Crystal & Space group & System & Functional & Average volume per atom [Å³ per atom] & expt. \\
\hline
rhombohedral Zn₂AlCr₃S₈ & R-3m & - & r²SCAN & 18 & - \\
tetragonal Cs₂ZnCl₄ & I4/mmm & - & GGA-PBEsol & 30 & - \\
trigonal CaEuCu₂As₂ & P-3m1 & - & r²SCAN & 20 & - \\
RhBi3Te & P21/m & - & r2SCAN+rVV10 & 29 & - \\
cubic FeIr₃ & Pm-3m & - & r²SCAN & 14 & - \\
monoclinic LiAgO₂ & C2/c & - & r²SCAN & 12 & - \\
tetragonal SrLa₅Se₈ & I-4 & - & r2SCAN+rVV10 & 27 & - \\
monoclinic MnNiN & P2/m & superlattice with a 1 + 1 repeat & SevenNet-0 (machine-learned potential) & 10 & - \\
tetragonal RbCaBrCl₂ & P4/mmm & - & r2SCAN+rVV10 & 32 & - \\
CsRbSc6Hf8N16 & P2/m & - & r²SCAN & 13 & - \\
orthorhombic Ti₂VC₃ & Immm & - & r²SCAN & 10 & - \\
trigonal ZrVInC & P-3m1 & - & r²SCAN & 16 & - \\
hexagonal Hf₃Si₅ & P-62m & - & GGA-PBEsol & 16 & - \\
SrFePtP2 & I-4m2 & - & HSE & 18 & - \\
hexagonal LaPd₂Pt₃ & P6/mmm & - & r²SCAN & 18 & - \\
tetragonal V₂AuGe & I4/mmm & - & r²SCAN & 15 & - \\
K3NpMo2O10 & P-1 & - & r²SCAN & 18 & - \\
Al2BN2P & Imm2 & - & GGA-PBEsol & 11 & - \\
tetragonal VW₂B₂ & P4/mbm & - & r²SCAN & 11 & - \\
monoclinic Y₄PdTe₂Se & P2/m & - & r2SCAN+rVV10 & 27 & - \\
monoclinic Li₂NdErSe₄ & P2/m & - & r²SCAN & 24 & - \\
monoclinic CuAsTeSe & P2₁/m & - & r²SCAN & 24 & - \\
orthorhombic Sn₂GeSi & Pmm2 & - & HSE & 28 & - \\
CuSnBi & R-3m & at 6 GPa & GGA-PBEsol & 22 & - \\
La3Ni4Al4 & I-43m & - & r²SCAN & 19 & - \\
tetragonal Hf₂PtAl₂ & P4/mbm & - & r²SCAN & 18 & - \\
YSeS & Immm & - & r²SCAN & 24 & - \\
Gd5O4(TeO3)2I3 & C2/m & - & r²SCAN & 19 & - \\
Li2SrCr2Se5 & P2/c & - & r²SCAN & 21 & - \\
MoB3As5 & P3m1 & - & r²SCAN & 15 & - \\
cubic Yb₂CdS₄ & Fd-3m & - & optB88-vdW & 25 & volume 24.24 Å³/atom (diffraction) \\
orthorhombic BeBr₂·H₂O & Cmc2₁ & - & r2SCAN+rVV10 & 17 & - \\